Computed values

When Tl3CO3F [P63/m] is calculated with hybrid DFT (HSE06), the volume per atom is 19.8 Å³ per atom. In experiments on Tl3CO3F (P21/m), the volume is 18.27 Å³/atom (diffraction).
We ran TASK on ScNiO3 [Pnma] (spins ferromagnetic) and found that its magnetization M is 0.20 μB per atom.
We ran PET-OMat-S+D3(BJ) (machine-learned potential) on Ga2MoWO8F2 [P-4m2] (-0.8% uniaxial strain along [100]) and found that its strain-induced change in total energy is 0.470 meV per atom and its uniaxial stress σ (positive in tension) is -1.374 GPa.
When amorphous ZrLaOxNy (Zr:La = 79:21, O:N = 89:11) is calculated with r2SCAN+rVV10 (remark: a learned potential made the glass), the minimum thermal conductivity κ_min at room temperature from the Cahill model is 0.97 W/m-K, the high-temperature minimum thermal conductivity (Cahill model) is 1.1 W/m-K, the longitudinal speed of sound is 5.47 km s⁻¹ and the shear wave velocity is 2.88 km s⁻¹.
When cubic BaCd [Pm-3m, cubic] is calculated with DFT (r2SCAN), the C11 is 34.7 GPa, the C12 is 15.7 GPa and the C44 is 17.1 GPa.
We ran PET-OMat-S (machine-learned potential) on tetragonal TaPt2Ag [P4/mmm, tetragonal] and found that its E_form is -0.38 eV per atom.
When ZnCr2O7 [P21] is calculated with r2SCAN shifted to the HSE06 gap, the refractive index n (λ → ∞) is 1.99, the high-frequency dielectric constant ε∞ is 3.96, the n(589 nm) is 2.08, the birefringence Δn at long wavelengths is 0.053, the Δn at 589 nm is 0.046 and the νd is 14.
We ran DFT (r2SCAN) on tetragonal La5Ru2Ga [I4/mcm, tetragonal] and found that its DOS at the Fermi level is 1.06 per eV per atom.
When the (311) sulvanite-type Cu3VTe4 surface [P-43m, cubic] is calculated with r2SCAN+rVV10 (remark: may be polar), the γ_surf is 0.69 J m⁻².
When orthorhombic BaCa2ZnSe4 [Cmcm, orthorhombic] is calculated with r2SCAN+rVV10, the Ba 5p PDOS per atom integrated over occupied states is 6.0, the occupied Ba 5p band center relative to the valence band maximum is -12.56 eV, the Zn 3d PDOS per atom integrated over occupied states is 10, the occupied Zn 3d band center relative to the valence band maximum is -6.62 eV, the Se 4p PDOS per atom integrated over occupied states is 5.4 and the occupied Se 4p band center relative to the valence band maximum is -1.66 eV.
When K2Na4PI3 [P-3m1] is calculated with DFT (r2SCAN), the mass per unit volume is 2.65 g/cm3, the energy relative to competing phases is 22 meV per atom and the E_coh per atom is 2.46 eV per atom.
We ran hybrid DFT (HSE06) on trigonal ordered Hf1.5Zr0.5OTe [P3m1, trigonal] (fixed Hf3ZrC2Te2 cell) and found that its calculated energy band gap is 0.00 eV.
We ran DFT (r2SCAN) on the neutral point defect V_Ge in briartite (Cu2FeGeS4) (μ_Ge at the Ge-rich limit) and found that its defect formation energy without geometry optimisation is 3.04 eV.
We ran r2SCAN with spin–orbit coupling on electrons in chalcopyrite InGaP2 [I-42d] and found that its thermopower S with 1e+18 carriers/cm³ at room temperature is -212 μV/K, its thermopower S with 1e+19 carriers/cm³ at room temperature is -73 μV/K and its thermopower S with 1e+20 carriers/cm³ at room temperature is -101 μV/K.
We ran hybrid DFT (HSE06) on the (110) tetragonal TaMoN surface [P4/nmm, tetragonal] (slab thickness = 8.7 Å) and found that its near-Fermi-level density of states (DOS, window half-width ≈ 0.2 eV) is 0.332 states/eV per atom.
We ran r2SCAN+rVV10 on Ag2CuGeTe4 [I-4] and found that its C16 is -0.2 GPa.
We ran DFT (r2SCAN) on cubic Ba2VH6 [Fm-3m, cubic] and found that its formation energy relative to the convex hull is 0.0 meV per atom, its E_coh per atom is 3.12 eV per atom and its mass per unit volume is 4.14 g/cm3.
We ran DFT (r2SCAN) on tetragonal In12Sn3Sb [P4/mmm, tetragonal] and found that its ρλ figure of merit along the worst transport axis is 14.6 ×10⁻¹⁶ Ω m².
When tetragonal ordered LiHf0.5Ti0.5RhSn [P-4m2, tetragonal] is calculated with DFT (r2SCAN), the formation energy relative to the convex hull is 0.0 meV per atom, the E_coh per atom is 4.69 eV per atom, the mass per unit volume is 8.92 g/cm3 and the formation energy per atom including spin-orbit coupling is -0.742 eV per atom.
We ran r2SCAN with HSE06 band edges on N on O's site in Ga7AlO12 [P-1] (site 2i at 0.29 0.06 0.28) and found that its emission linewidth at room temperature for electron capture by the 0 charge state is 0.71 eV.
We ran hybrid DFT (HSE06) on Ag 3d5/2 in keutschite (AgCu2AsS4) and found that its BE relative to the VBM is 365.33 eV.
When tetragonal CuGaSe2 (101) covered by trigonal CaMg2N2 (10-11) is calculated with r2SCAN+rVV10, the separation work is 0.800 J m⁻², the minimum atom–atom distance between film and substrate is 1.90 angstrom and the interfacial dipole is -1.58 eV.
When trigonal KLiMg11O10F4 [P-3m1, trigonal] is calculated with DFT (r2SCAN), the shear modulus of elasticity is 67 GPa and the Young's modulus E is 166 GPa.
When tetragonal V5MnRu2 [I4/mmm, tetragonal] is calculated with DFT (r2SCAN) (remark: metallic, and in good metals electrons carry most of the heat), the Pugh ratio (K/G) is 1.44, the longitudinal sound velocity is 5.84 km s⁻¹, the transverse elastic wave velocity vt is 3.50 km s⁻¹, the vm is 3.88 km s⁻¹, the Debye temperature TD is 491 K and the lower limit of lattice thermal conductivity is 1.3 W/m-K.
When the O_N–H_i pair in w-AlN is calculated with DFT (r2SCAN), the metastable double donor level (2+/+) above Ev is 2.65 eV and the metastable donor level (+/0) above Ev is 0.97 eV.
We ran DFT (r2SCAN) on amorphous Ni0.7B0.3 (remark: a learned potential made the glass) and found that its dens. is 8.06 g/cm3.
We ran DFT (r2SCAN) on monoclinic La3Te2S2 [C2/m, monoclinic] and found that its near-Fermi-level density of states (DOS, window half-width ≈ 0.2 eV) is 0.315 states/eV per atom.
We ran hybrid DFT (HSE06) on the neutral point defect V_Ag in rhombohedral Sc4AuAg2In [R-3m, rhombohedral] (cell size N_atoms = 32) and found that its near-Fermi-level density of states (DOS, window half-width ≈ 0.4 eV) is 0.549 states/eV per atom.
When hexagonal Ti2Sn [P63/mmc, hexagonal] is calculated with r2SCAN-L, the volume per atom is 18.2 Å³ per atom. In experiments on it, the volume is 17.81 Å³/atom (diffraction).
We ran r2SCAN+U on orthorhombic CsMnInF6 [Imma, orthorhombic] and found that its effective mass of electrons along the crystallographic b axis is 0.57 m₀, its electron effective mass along the a axis is 0.62 m₀ and its effective electron mass in the c direction is 0.64 m₀.
We ran r2SCAN+rVV10 on triclinic C18H26N2O14S2 [P-1, triclinic] and found that its effective hole mass parallel to b is 9.9 m₀.
We ran GW (G0W0 from r2SCAN) on orthorhombic Ca4(CN2)N2 [Pnma, orthorhombic] and found that its calculated energy band gap is 3.05 eV.